Simulation summary

tetragonal SnIn2PtBa (I4mm, No. 107) by r²SCAN -> bulk modulus 62 GPa
CaHgBr2 (R-3m), (11-20) surface, 4.1 Å film by HISS -> calculated band gap 3.91 eV
monoclinic Cs3HSe2O8 (C2/c, No. 15) by r²SCAN -> shear modulus 9.1 GPa, Young's modulus 23.8 GPa, Poisson ratio 0.31, density 4.12 g/cm³, hydrostatic bulk modulus 20.6 GPa, universal anisotropy index 1.1
hexagonal MnCaOS (P6_3mc, No. 186) by r²SCAN -> largest spin moment within a sphere 3.67 μB, best other order less best altermagnet -114 meV per magnetic atom
monoclinic RhSbP (P2_1/c, No. 14), (001) facet, outermost layer Sb, subsurface P, from the bulk band edges by HSE -> surface ionization energy 4.99 eV
monoclinic RhFrF4 (C2/c, No. 15) by r²SCAN -> energy above hull 4 meV/atom, density 6.54 g/cm³, formation energy with spin-orbit coupling -2.231 eV/atom
monoclinic CrPd3Te8 (C2/m, No. 12) by r2SCAN+rVV10 -> electrons per atom (filled shells, Pd 4d) 9.1, band centre from the Fermi level (filled shells, Pd 4d) -3.82 eV, electrons per atom (filled shells, Cr 3d) 4.9, band centre from the Fermi level (filled shells, Cr 3d) -2.15 eV, electrons per atom (filled shells, Te 5s) 1.9, band centre from the Fermi level (filled shells, Te 5s) -11.55 eV
monoclinic NiHf2As (P2_1/m, No. 11) by r²SCAN -> absorption of a small sphere in water (400 to 700 nm) 14 μm²/μm³, absorption of a small sphere in water (700 to 1350 nm) 7.1 μm²/μm³
monoclinic IrY3C4 (C2/m, No. 12) by r²SCAN -> colour CIELAB (L*) 72, colour CIELAB (a*) 4, colour CIELAB (b*) 4, colour CIELAB (C*) 6
orthorhombic Mn3Ge (Pmmn, No. 59) by r²SCAN -> log moment slope with log volume 1.18
orthorhombic AlKRbF5 (Pmmm, No. 47) by GGA-PBEsol -> shear modulus (Hill average) 15.70 GPa, Young's modulus (Hill average) 39.72 GPa, Poisson's ratio (Hill average) 0.265, longitudinal speed of sound in a polycrystal 4.043 km/s, transverse speed of sound in a polycrystal 2.287 km/s
beta-Si3N4 (P63/m), Si on N's site next to Si on N's site by HSE (remark: shallow levels aren't counted) -> highest stable charge 2 e
tetragonal SiGe3O8 (P-4, No. 81) by LDA -> lowest optical phonon at the zone centre (negative if imaginary) 43.62 cm⁻¹
tetragonal AlPt3Ni12 (P4/mmm, No. 123) by r²SCAN -> states at Fermi level with spin-orbit coupling 1.13 per eV per atom, cohesive energy with spin-orbit coupling 4.77 eV/atom
BaAu6Si2 (P4/mmm) by r²SCAN -> electrons per atom (filled shells, Ba 5p) 6.0, band centre from the Fermi level (filled shells, Ba 5p) -14.29 eV, electrons per atom (filled shells, Au 5d) 9.7, band centre from the Fermi level (filled shells, Au 5d) -4.75 eV, electrons per atom (filled shells, Si 3p) 3.4, band centre from the Fermi level (filled shells, Si 3p) -4.04 eV
rhombohedral La6O8Se (R-3, No. 148) by r²SCAN -> energy above hull 78 meV/atom, cohesive energy 6.76 eV/atom, density 6.30 g/cm³
tetragonal TiGeO4 (I4_1/amd, No. 141) by r²SCAN -> volume 10.5 Å³/atom
BrI (Cmcm), -3% biaxial strain in the (001) plane, other dimensions held by revPBE0 -> calculated band gap 2.92 eV
triclinic C18H12AuS12 (P-1, No. 2) by rVV10 -> volume 12.8 Å³/atom; vs experiment: volume 12.71 Å³/atom (9 K, diffraction)
monoclinic Ta11SrSi24 (C2, No. 5) by r²SCAN -> net moment 0.00 μB/atom
delta-uranium(VI) oxide by r2SCAN + spin-orbit coupling (remark: The undoped crystal's own electrons and holes change the coefficient by 10 μV/K or more up to 10¹⁸ per cm³ at 900 K, and the second set's often at heavier doping and lower temperature too. Those values hang on the gap, and on giving electrons and holes the same relaxation time. r2SCAN usually makes a gap too narrow. HSE06 gives these bands a gap of 2.39 eV) -> undoped Seebeck coefficient with scattering by density of states (600 K) 870 μV/K, undoped Seebeck coefficient with scattering by density of states (900 K) 605 μV/K
cubic OsZrTe (F-43m, No. 216) by r²SCAN -> calculated least direct gap 0.61 eV
cubic Sn6SiO8 (F-43m, No. 216), conduction-band electrons by r2SCAN + spin-orbit coupling -> Seebeck coefficient at 900 K (doping 1e+18 per cm³) -660 μV/K, Seebeck coefficient at 900 K (doping 1e+19 per cm³) -462 μV/K, Seebeck coefficient at 900 K (doping 1e+20 per cm³) -267 μV/K, Seebeck coefficient at 900 K (doping 1e+21 per cm³) -91 μV/K
trigonal TaTlCsCl6 (P3m1, No. 156), -1.5% (0001) biaxial strain by r²SCAN -> density of states within about 0.2 eV of the Fermi level 1.066 states/eV per atom, energy relative to the unstrained cell 2.140 meV/atom, mean in-plane stress, positive in tension -0.700 GPa